Calculated properties

r²SCAN+U gives MnHf4(PO4)6 (R-3, #148) a G of 50.0 GPa, a Young's modulus of elasticity of 129 GPa, a Poisson's ratio (μ) of 0.29, a D_calc of 4.52 g/cc, a bulk modulus (K) of 100 GPa and an elastic anisotropy index Aᵁ of 0.30.
r²SCAN+U gives NiGeO2 (P21) a formation energy from the elements of -1.1 eV/atom.
PBE0 predicts that a pair made of a nitrogen-for-oxygen substitution and a silicon-for-germanium substitution in tetragonal GeO2 has an acceptor ionization energy (0/−) of 2.82 eV.
HSE06 with spin–orbit coupling gives AlSiSe (R-3m, #166) an undoped thermopower S at 900 K with relaxation time inversely proportional to the DOS of 314 μV K⁻¹.
r²SCAN with spin–orbit coupling gives electrons in O3-NaScO2 (R-3m) a Seebeck coefficient at 900 K and a carrier concentration of 1e+18 cm⁻³ of -775 μV K⁻¹, a Seebeck coefficient at 900 K and a carrier concentration of 1e+19 cm⁻³ of -576 μV K⁻¹, a Seebeck coefficient at 900 K and a carrier concentration of 1e+20 cm⁻³ of -379 μV K⁻¹ and a Seebeck coefficient at 900 K and a carrier concentration of 1e+21 cm⁻³ of -193 μV K⁻¹.
HSE gives CuAuF4 (P-1, #2) a largest absolute integrated magnetization in any Cu atomic sphere of 0.80 μB, a largest absolute integrated magnetization in any Au atomic sphere of 0.58 μB and a largest absolute integrated magnetization in any F atomic sphere of 0.13 μB.
r²SCAN gives Sc3Ni6P5 (Pmmn) a bare plasma frequency ω_pl of 2.58 eV, a square root of the mean-square Fermi velocity of 2.49 ×10⁵ m/s, a product of resistivity and mean free path of 19.8 ×10⁻¹⁶ Ω m², a plasma frequency along the direction where it is lowest of 2.04 eV, a Drude plasma energy (maximum over directions) of 2.93 eV and a resistivity scaling figure of merit ρλ for the best axis of 15.3 ×10⁻¹⁶ Ω m².
GGA-PBEsol predicts that Fe3Ge (Fm-3m) (+1.5% uniaxial strain along [111], other dimensions held) has a mean density of states in a window of roughly ±0.2 eV centred on E_F of 0.773 states/eV per atom, an average band velocity magnitude at E_F of 2.754 10⁵ m/s, a spin polarization ratio near the Fermi energy of -22.36 %, a maximum local spin moment of 2.537 μB, a spin-orbit-induced magnetic anisotropy energy (positive for an easy axis) of 0.001 meV per atom and a magneto-crystalline anisotropy energy (MAE) per volume (positive values favour an easy axis) of 0.008 MJ/m³. When unstrained Fe3Ge (Pm-3m) is measured, the ordered moment is 2.2 μB (for Fe, magnetization and Mossbauer spectroscopy).
r²SCAN gives Hf2NiP (P2_1/m, #11) (remark: metallic, and in good metals electrons carry most of the heat) a Pugh's ratio B/G of 1.70, a longitudinal sound velocity of 5.22 km s⁻¹, a transverse elastic wave velocity v_t of 3.00 km s⁻¹, a Debye velocity of 3.33 km s⁻¹, a Debye temperature (Θ_D) of 393 K and a glass limit of κ_lat of 0.98 W/mK.
r²SCAN+rVV10 gives PtPoBr2 (P2_1/m, #11) a mean atomic volume of 27 Å^3/atom.
r²SCAN+rVV10 predicts that K3GeTe3 (C2/c, #15) has an electron effective mass of 0.54 mₑ.
GGA-PBEsol gives BaZn4Si3 (P4/mmm, #123) a lowest Γ-point phonon frequency excluding acoustic modes (imaginary reported as negative) of 52.35 cm^-1, a ρ_ab (phonon-limited, 300 K) of 23.15 μΩ·cm, a phonon-limited electrical resistivity ρ_c at 300 K of 30.03 μΩ·cm, an e-ph coupling constant of 0.333 and a mean free path l_e of conduction electrons at 300 K of 10.23 nm.
r²SCAN predicts that CoNiGe2 (Pmc21) has a net magnetization of 0.0 μB/atom.
r²SCAN with hybrid band edges gives amorphous Tb0.8La0.2O1.5 on GaN (remark: a learned potential made the glass; 4f levels left out) a valence band offset (barrier for holes) of 0.715 eV.
r²SCAN+rVV10 predicts that the (01-15) ZnInSbTe surface (R3m, #160) (remark: may be polar) has a surface energy per unit area of 0.6 J/m^2.
DD-RSH-CAM predicts that Te vacancy in Ba2Ge2Te5 (Pna21) (site 4a at 0.08 0.7 0.55) (remark: further charges may be stable; From another starting structure this defect rearranged the whole cell, so a lower form exists, its energies are upper limits, and its levels may be wrong) has a (2+/0) defect level above the top of the valence band of 0.56 eV and a (2+/0) defect level below the bottom of the conduction band of 0.93 eV.
r²SCAN with HSE06 band edges predicts that a fluorine-for-oxygen substitution in chekhovichite (Bi2Te2O5(TeO3)2) (on the 4e position, fractional coordinates 0.06, 0.65, 0.34) has a (+/−) defect level above the top of the valence band of 2.70 eV and a (+/−) defect level below the bottom of the conduction band of 1.37 eV.
r²SCAN with HSE06 band edges predicts that a nickel-for-copper substitution in Dy3CuGeSe7 (P6_3, #173) has a ZPL energy for electron capture by the +1 charge state of 1.07 eV, a reorganization energy for electron capture by the q = +1 defect of 0.53 eV, an average phonon energy for electron capture in charge state +1 of 11 meV, a lower limit of the Huang-Rhys parameter for electron capture at q = +1 of 47.1, a classical barrier for electron capture by multiphonon emission at a center of charge +1 of 0.14 eV and a peak emission energy E_em for electron capture at charge +1 (if radiative) of 0.54 eV.
HSE12s gives Cu4TeSeS2 (P1, #1) a calculated bandgap energy of 0.0 eV.
r²SCAN with HSE06 band edges predicts that the selenium self-interstitial in Zn8TeSe7 (F-43m, #216) has a number of unpaired electrons in the +2 charge state of 0.00, a number of unpaired electrons in the +1 charge state of 1 and a number of unpaired electrons in the 0 charge state of 0.00.
r²SCAN predicts that PdGaSb (P42/mmc) has an average QTAIM charge of Pd of -0.67 e, an average QTAIM charge of Ga of 0.42 e and an average QTAIM charge of Sb of 0.25 e.
r²SCAN predicts that Ni4Ga3Si (R3, #146) has an average atomic basin volume of nickel from Bader analysis of 11.9 Å³, an average atomic basin volume of gallium from Bader analysis of 11.8 Å³ and an average atomic basin volume of silicon from Bader analysis of 12.2 Å³.
HSE gives Ta3Re4Si (Pmmm) (remark: doubtful: it includes the strain energy of another functional's geometry) a formation energy from the elements of -0.5 eV/atom.
r²SCAN+rVV10 predicts that SbOF3 (Imma, #74) has a mean atomic volume of 13 Å^3/atom.
r²SCAN gives NbVW4Mo2 (P-4m2) a bare plasma frequency ω_pl of 6.82 eV, a square root of the mean-square Fermi velocity of 8.16 ×10⁵ m/s, a product of resistivity and mean free path of 9.41 ×10⁻¹⁶ Ω m², a plasma frequency along the direction where it is lowest of 6.77 eV, a Drude plasma energy (maximum over directions) of 6.92 eV and a resistivity scaling figure of merit ρλ for the best axis of 9.16 ×10⁻¹⁶ Ω m².
r²SCAN+rVV10 predicts that CdInPSe (R3m, #160) (calculated at 600 K) has a single-grain lattice thermal conductivity κ_l (a axis, 100 nm grain) of 2.6 W/mK, an intragranular κ_lat along the b axis (grain size 100 nm) of 2.6 W/mK and a c-axis lattice thermal conductivity of a single 100 nm grain of 1.9 W/mK.
r²SCAN gives La2Ni4AlSn3 (P-4m2, #115) a DOS at E_F of 0.70 per eV per atom.
r²SCAN+rVV10 gives a film of tetragonal PbTiO3(100) on SrF2(110) a work per unit area to separate the interface into two free surfaces of 1.35 J/m^2, a shortest interatomic distance across the interface of 2.00 Å and an interface dipole of 0.86 eV.
r²SCAN+DMFT at 600 K with a fixed double counting, paramagnetic, with an assumed rate for phonons gives CoGa (P-31m, #162) a DMFT resistivity at 600 K of 105 μΩ·cm.
r²SCAN+rVV10 gives LaInCl4 (Pnma, #62) a per-atom electron population of the occupied Cl(3p) states of 5.4 and an occupied Cl 3p band center relative to the valence band maximum of -3.27 eV.
r²SCAN gives Y2Al3Si2 (C2/m) a frequency-pressure slope of the highest phonon mode of 5.8 cm-1/GPa, a Grüneisen parameter of the highest-frequency mode of 1.31, a smallest Gruneisen parameter of phonon modes at 50 cm-1 and above of 1.1 and a B of 91 GPa.
r²SCAN gives K2Hf(IO3)6 (R-3) an energy above the convex hull of 0.0 meV per atom, an energy of cohesion of 3.43 eV/atom, a D_calc of 5.01 g/cc and a DFT+SOC formation energy of -0.945 eV/atom.